First-principles data

According to DFT-r2SCAN, monoclinic copper zinc oxide Cu4ZnO3 (P21/c) has an atomic volume of 12 Å^3/atom.
When NaC6O3N3H15Br (P31c) is measured, the volume is 8.61 Å³/atom (153 K, diffraction). At the HSE06+D3 level, NaC6O3N3H15Br (P31c) shows an atomic volume of 8 Å^3/atom.
According to DFT-r2SCAN, monoclinic calcium vanadium oxide CaV3O8 (P21/m) has an atomic volume of 12 Å^3/atom.
Experimentally, unstrained PtIn2 (Fm-3m) has a volume of 21.37 Å³/atom (diffraction). According to BLYP, fluorite-type PtIn2 (+1.2% biaxial strain parallel to (111)) has an atomic volume of 24 Å^3/atom.
At the r²SCAN+D4 level, monoclinic Nb2VSe6S3 (P21/m) shows an atomic volume of 21 Å^3/atom.
At the HISS level, Mg2Sn2SSe3 (Pmm2) shows an atomic volume of 24 Å^3/atom.
According to DFT-PBEsol, monoclinic mercury magnesium zinc sulfide Hg2MgZn3S6 (Cm) has an atomic volume of 22 Å^3/atom.
At the DFT-r2SCAN level, monoclinic Y-Ir-Sn compound Y3Ir2Sn4 (C2/m) shows an atomic volume of 24 Å^3/atom.
According to PET-MAD-S 1.6 (machine-learned potential), rhombohedral ordered Hg0.25Cd0.75Te (R3m) has an atomic volume of 35 Å^3/atom.
According to HSE12s, trigonal ordered Ta0.5Nb0.5SiC2 (P3m1) (-1.5% biaxial strain parallel to (10-10)) has an atomic volume of 12 Å^3/atom.
According to PBE+U, inverse spinel NiFe2O4 (Imma) has an atomic volume of 11 Å^3/atom.
According to r²SCAN+D4, rhombohedral GaSbPo2 (R-3m) has an atomic volume of 31 Å^3/atom.
According to SCAN, hexagonal ordered Mo0.4W0.6N (P-6m2) has an atomic volume of 10 Å^3/atom.
At the DFT-r2SCAN level, hexagonal Zr-Zn compound ZrZn3 (P63/mmc) shows an atomic volume of 16 Å^3/atom.
At the r²SCAN+D4 level, Cs6OTe2 (P-3m1) shows an atomic volume of 42 Å^3/atom.
According to rVV10, C6H6Se4 (P21) (at 1 GPa) has an atomic volume of 13 Å^3/atom.